Calculated properties

crystal & symmetry & case & functional & result & lab value \\
\hline
BaYTl2 & P4/mmm & - & DFT-r2SCAN & mean atoms-in-molecules (AIM) charge on Ba 1.14 e; mean atoms-in-molecules (AIM) charge on Y 1.54 e; mean atoms-in-molecules (AIM) charge on Tl -1.34 e & - \\
CaHfO$_{3}$ & I4/mcm, No. 140 & - & DFT-r2SCAN & abs(C$_{Q}$) for Hf 384 MHz; max. NQR freq. (Hf) 82.3 MHz & - \\
C15 LuFe2 & Fd-3m & - & PBE+D3 & net magnetic moment μ 0.96 Bohr magnetons per atom & saturation moment per atom 0.99 μB (4.2 K, saturation magnetization) \\
beta-Mn-type Mo$_{3}$Re$_{2}$C & - & compare: mixture & LDA against the same mixture relaxed again & LDA energy relative to the mixture of competing phases 76 meV/atom & - \\